Computed values

| Compound | Theory | Gd spin moment [Bohr magnetons] | measured |
|---|---|---|---|
| B1 gadolinium mononitride | revPBE+D3 | 6.86 | GdN (Fm-3m): ordered moment 7 μB (film, 79.4 nm, for Gd, SQUID saturation magnetisation) |